Calculated properties

- Bi2 K2 Pt1 (#63): r²SCAN+rVV10 integrated solar absorptance A_sol of an optically flat surface 62 %
- Pd1 Rh3 Si4 (#146), no spin: r²SCAN crystal density 8.38 g cm⁻³, cohesive energy per atom 5.57 eV atom⁻¹, DOS at E_F 0.32 per eV per atom
- SrS5O16 (P1): r²SCAN+rVV10 calculated band gap E_g 5.69 eV
- ferroelectric LiTaO3: GGA-PBE bulk elastic modulus 123 GPa [measured: bulk modulus = 125.9 GPa (single crystal, 298 K, constant E, Reuss value from measured single-crystal elastic constants)]
- TlBaI3 (R-3): HSEsol net magnetic moment μ 0.00 μB/atom
- Ir1 Mn1 Rh1 Si1 (#216): r²SCAN net magnetic moment μ 1.25 μB/atom
- F1 K1 (#225): GGA-PBE electron band mass 0.55 mₑ
- Al1 I2 Pd5 (#139), 2D sheet, 2 layers: PBE+D3(BJ) cleaving energy 0.60 J/m2
- Ca2FeO3I (P4/nmm): r²SCAN+U+rVV10 net magnetic moment μ 0.00 μB/atom
- 2H-NbS2 (P63/mmc), sheet, 1 layer: PBE+D3(BJ) cleaving energy 0.52 J/m2
- defect chalcopyrite ZnGa2S4 (#82): r²SCAN high-frequency dielectric constant ε_∞ (r2SCAN) 5.51
- Te3 Y2 (#63): r²SCAN heat of formation -1.63 eV atom⁻¹
- O1 Sr2 Te1 (#129): HSE average volume per atom 27.2 Å3/atom
- Mg2 Si2 Y1 (#123): r²SCAN crystal density 3.19 g cm⁻³, cohesive energy per atom 3.80 eV atom⁻¹, DOS at E_F 0.312 per eV per atom
- I6 P1 Sb1 (#146): HSE calculated minimum vertical gap between the valence and conduction bands 2.80 eV
- PbSb2O6-type SrSb2O6 (P-31m): PET-OMAD-S (machine-learned potential) average volume per atom 14.6 Å3/atom [measured: volume = 14.35 Å³/atom (294 K, diffraction)]